Simulation summary

Within r²SCAN+rVV10, AuPd2Br6 (C2/m) is found to have a cell volume per atom of 30 Å³/atom.
Within r2SCAN, TiCu2Se2Te (Imm2) is found to have a cell volume per atom of 23 Å³/atom.
Within PBEsol, Hg2AgBSe4 (I-4) is found to have a cell volume per atom of 24 Å³/atom.
Measurements on InTe (Fm-3m) find a volume of 29.22 Å³/atom (diffraction). Within PBEsol, InTe (Fm-3m) is found to have a cell volume per atom of 29 Å³/atom.
Within optB86b-vdW, LiSb4Te7 (P-3m1) is found to have a cell volume per atom of 31 Å³/atom.